Y$_3$Fe$_7$Si$_2$ in R$\bar{3}$m, #166 was studied in r²SCAN, where its energy of formation equals -0.24 eV per atom.
Ba2ScUO6 in Fm-3m was studied in r²SCAN, where its energy of formation equals -3.58 eV per atom.
Within LDA, CaCdV$_2$O$_7$ in C2, #5 (remark: doubtful: it includes the strain energy of another functional's geometry) is found to have an energy of formation of -2.63 eV per atom.
Rb$_2$ZnMnCl$_6$ in Fm$\bar{3}$m, #225 was studied in r2SCAN+U+rVV10, where its energy of formation equals -1.83 eV per atom.
Within AM05, Ru$_2$RhAl$_3$ in P4/mmm, #123 is found to have an energy of formation of -0.79 eV per atom.
Within mBEEF, HfTi2Se6 in C2/m (remark: doubtful: it includes the strain energy of another functional's geometry) is found to have an energy of formation of -0.95 eV per atom.
Mg2GdNi9 in R-3m was studied in GGA-PBEsol, where its energy of formation equals -0.27 eV per atom.
NaLi2NpBr8 in P-1 was studied in r2SCAN+rVV10, where its energy of formation equals -1.48 eV per atom.
CuIn2F8 in C2/m was studied in r²SCAN, where its energy of formation equals -2.51 eV per atom.
gamma-CuTi-type TiAg was studied in revPBE, where its energy of formation equals -0.07 eV per atom. Experimentally, TiAg (P4/nmm) has a formation enthalpy of -3.199 kJ/mol, or -0.01658 eV/atom (powder, direct synthesis calorimetry).
ScAlO3 in R-3 was studied in SCAN (remark: doubtful: it includes the strain energy of another functional's geometry), where its energy of formation equals -3.61 eV per atom.
CrN$_2$ in P$\bar{6}$m2, #187 was studied in BEEF-vdW, where its energy of formation equals -0.21 eV per atom.
Zr$_2$Ir$_3$CuSi$_4$ in P$\bar{4}$m2, #115 was studied in OFR2, where its energy of formation equals -0.79 eV per atom.
Na$_2$Ni$_3$O$_5$ in P$\bar{1}$, #2 was studied in r2SCAN+U+rVV10, where its energy of formation equals -1.32 eV per atom.
Within r2SCAN+rVV10, SmIO$_5$ in C2/c, #15 is found to have an energy of formation of -1.62 eV per atom.
RbTlThCl$_6$ in P$\bar{3}$1c, #163 was studied in r2SCAN+rVV10, where its energy of formation equals -2.19 eV per atom.
Within r²SCAN, Ca$_3$Ag$_2$Ga$_4$ in C2/m, #12 is found to have an energy of formation of -0.49 eV per atom.
La4Ag2S in C2/m was studied in r²SCAN, where its energy of formation equals -0.81 eV per atom.
Within PET-MAD-S 1.6 (machine-learned potential), VCuAl$_2$ in P4/mmm, #123 is found to have an energy of formation of -0.27 eV per atom.
VF$_4$ in Pmna, #53 was studied in r2SCAN+U+rVV10, where its energy of formation equals -2.97 eV per atom. As measured, VF4 (hexagonal) has a formation enthalpy of -1403.3 kJ/mol, or -2.9088 eV/atom (298 K).
Within LDA, HgK2SSe3Sn in Cm, No. 8 (remark: doubtful: it includes the strain energy of another functional's geometry) is found to have an energy of formation of -0.69 eV per atom.
KBe$_2$(BO$_3$)F$_2$ in R$\bar{3}$c, #167 was studied in r²SCAN, where its energy of formation equals -3.04 eV per atom.
YPdSi in Pmmn, #59 was studied in r²SCAN, where its energy of formation equals -1.05 eV per atom.
TlIn$_2$F$_7$ in Cmmm, #65 was studied in r²SCAN, where its energy of formation equals -2.67 eV per atom.